Simulation summary

* Cd3Zn2Se4Te [Imm2]: r²SCAN incompressibility 52 GPa
* intermetallic Sc2HfNi3 [Cmmm]: r²SCAN incompressibility 124 GPa
* CsSnTeSe2 [P-1]: r2SCAN+rVV10 incompressibility 18 GPa
* Er3CoSi3 [C2/m]: r²SCAN incompressibility 104 GPa
* Li10Zn4O9 (lithium zinc oxide) [P42/nmc]: r²SCAN incompressibility 106 GPa
* intermetallic WRh5 [P-62m]: r²SCAN incompressibility 302 GPa
* Zr2NiAs2 (zirconium nickel arsenide) [P63/mmc]: r²SCAN incompressibility 147 GPa
* V3WCN2 [Imm2]: PET-OMAD-S (machine-learned potential) incompressibility 286 GPa
* intermetallic HfNb11 [Cmmm]: r²SCAN incompressibility 165 GPa
* Zr2CoPt3Si4 (zirconium cobalt platinum silicide) [P-4m2]: r²SCAN incompressibility 184 GPa
* intermetallic Ti2V2Mn [I4/mmm]: r²SCAN incompressibility 108 GPa
* CsY(SeO3)2 [Pa-3]: r²SCAN incompressibility 37 GPa
* Ba4GaIr2O10 (barium gallium iridium oxide) [Cmc21]: r²SCAN incompressibility 104 GPa
* Cs4TeI2 [Cmmm]: r2SCAN+rVV10 incompressibility 5 GPa
* Pd4InAs3 (palladium indium arsenide) [Imm2]: r²SCAN incompressibility 130 GPa
* HfTaGe (hafnium tantalum germanide) [I4/mmm]: r²SCAN incompressibility 167 GPa
* Rb2CuCl4 (rubidium copper chloride) [Cmce]: optB88-vdW incompressibility 20 GPa
* cubic GaSb: r2SCAN0 incompressibility 59 GPa; vs lab value: bulk modulus 57 GPa
* intermetallic ErNiSn [Pnma]: r²SCAN incompressibility 102 GPa
* YPt7Sn2P2 (yttrium platinum tin phosphide) [I4/mmm]: r²SCAN incompressibility 147 GPa
* Hf3NbCN3 [Pm-3m]: LDA incompressibility 308 GPa
* La2NiIr4As3 [P-4m2]: r²SCAN incompressibility 172 GPa
* Sr(OH)2·H2O [Pmc21]: r2SCAN+rVV10 incompressibility 54 GPa
* Ba6ZrSe5S3 [Fmm2]: PET-OMAD-S+D3(BJ) (machine-learned potential) incompressibility 44 GPa